monoclinic PtSSe (space group No. 11), two-dimensional (2D) nanosheet, 2 monolayers by r2SCAN+D3(BJ) → cleavage energy 0.4 J m-2
hexagonal YPtSn (space group No. 189) by r2SCAN → density ρ 10.29 g/cm3, N(E_F) 0.29 per eV per atom
orthorhombic Nb₃AuB₄ (space group No. 47) by r2SCAN → theoretical electronic band gap 0.0 eV
RuIrCuAg (space group P4mm) by r2SCAN → lowest zone-center optical phonon frequency (negative if imaginary) 92.21 1/cm
tetragonal TiTaAl₆ (space group No. 123) by r2SCAN → density ρ 5.18 g/cm3, decomposition energy ΔE_d (compound minus competing phases) 2 meV/atom, energy of cohesion 4.68 eV/atom, N(E_F) 0.25 per eV per atom
tetragonal AlPO₄ (space group No. 82) by HSE06 → theoretical direct band gap 7.65 eV
hexagonal TaNbS₄ (space group No. 187) by LDA → enthalpy of formation -1.2 eV/atom
KTiF5 (space group P63/mmc) by PBE → total magnetic moment per atom 0.0 μ_B/atom
Sr3MnCrN4 (space group C2) by r2SCAN+rVV10 → density ρ 5.15 g/cm3, decomposition energy ΔE_d (compound minus competing phases) 131 meV/atom, energy of cohesion 4.46 eV/atom
monoclinic Sn₂P₂Se₆ (space group No. 7) by r2SCAN+rVV10 → density ρ 4.90 g/cm3, decomposition energy ΔE_d (compound minus competing phases) 9 meV/atom, energy of cohesion 3.32 eV/atom [lab value: Sn2P2Se6 (phase not stated): density 5.08 g/cm³ (monoclinic)]
cubic Mg₂OsH₆ (space group No. 225), (111) biaxial strain, ε = +3% by HSE06@PBE → theoretical direct band gap 4.528 eV
hexagonal Be₃MoN₃ (space group No. 194) by r2SCAN → compression modulus 263 GPa
AgCuAl (space group F-43m) by LDA → second-order elastic constant C44 9.03 GPa, ν (Hill average) 0.455, longitudinal sound velocity v_l (polycrystalline) 4.257 km s⁻¹, polycrystalline shear wave velocity 1.227 km s⁻¹, elastic-constant Debye temperature T_D 165.3 K
Heusler ScNi₂Al by PBE → density ρ 5.65 g/cm3, decomposition energy ΔE_d (compound minus competing phases) -12 meV/atom, energy of cohesion 4.90 eV/atom, N(E_F) 0.58 per eV per atom
Heusler MgNi₂Sn by PBE → enthalpy of formation -0.3 eV/atom
Ba2CuO2Br (space group R-3m) by HSE06 → theoretical electronic band gap 3.8 eV
tetragonal LaFe₂Ge₂ (space group No. 139) by r2SCAN+rVV10 → enthalpy of formation -0.5 eV/atom
orthorhombic KLiF₂ (space group No. 61) by r2SCAN+rVV10 → density ρ 2.58 g/cm3, decomposition energy ΔE_d (compound minus competing phases) 49 meV/atom, energy of cohesion 4.11 eV/atom
tetragonal Li₂Mg₂Hf₄Os₃ (space group No. 139), non-spin-polarized by r2SCAN → enthalpy of formation -0.4 eV/atom
tetragonal Zr₂NbAu (space group No. 131), wavelength: 633, thickness: 10 by r2SCAN → lowest plasma energy E_p over electric-field directions 2.84 eV, reflectivity at 633 nm 68 %, localised surface plasmon Q factor (−ε_1/ε_2) for 633 nm light 0.40, lightness L* 85, color coordinate a* -1, colour coordinate b* 3
alpha-GaPO₄ by PBEsol → V/N 13 A^3/atom [lab value: volume 12.74 Å³/atom (293 K, diffraction)]
monoclinic La₂MnCrO₆ (space group No. 12) by r2SCAN+U → density ρ 6.64 g/cm3, decomposition energy ΔE_d (compound minus competing phases) 21 meV/atom
Rb2Te2 (space group P-62m), gap: HSE06, wavelength: 500, thickness: 500 by r2SCAN+rVV10 with independent particles and HSE06's gap, at long wavelengths → static refractive index in the independent-particle approximation 2.08, independent-particle birefringence Δn in the long-wavelength limit 0.621
monoclinic La₂O₂(SO₄) (space group No. 15) by r2SCAN → enthalpy of formation -3.0 eV/atom
CrB-type ScSi (space group No. 63) by r2SCAN → intrinsic resistivity at 300 K 18 μΩ-cm [lab value: resistivity 30 μΩ cm (293 K)]
tetragonal AlB₂N₃ (space group No. 119), (001) biaxial strain, ε = +1.6% by PBEsol → direction-averaged hole mass m_h (harmonic mean) 0.809 m₀, Hill shear modulus 217.0 GPa, polycrystalline Young's modulus (Hill) 516.5 GPa, second-order elastic constant C11 608.6 GPa, second-order elastic constant C12 37.05 GPa
tetragonal LaPt₄B₄ (space group No. 86), interstitial H atom (Hᵢ) by r2SCAN → E_b of one added H atom -0.93 eV, lattice volume expansion due to a single hydrogen interstitial 2.9 Å3, total magnetic moment of the cell with one extra H atom relative to the pristine cell 0.00 μB
2H-NbS₂, two-dimensional (2D) nanosheet, 4 monolayers by PBE+D3(BJ) → cleavage energy 0.5 J m-2
PdAuSnSb (space group P3m1) by PBE → DOS within ~0.2 eV of E_F 0.410 states/eV per atom, average electron speed at the Fermi level 8.636 10⁵ m/s
monoclinic NbW₂Al₈ (space group No. 12) by PBE, from the Fermi surface → average plasma frequency 1.81 eV
monoclinic CaB₂O₄ (space group No. 15) by r2SCAN → density ρ 2.72 g/cm3, decomposition energy ΔE_d (compound minus competing phases) 25 meV/atom, energy of cohesion 6.60 eV/atom [lab value: CaB2O4 (calciborite, Pccn): density 2.88 g/cm³ (measured specific gravity)]
monoclinic B₂CN₂ (space group No. 8) by r2SCAN+rVV10 → total magnetic moment per atom 0.0 μ_B/atom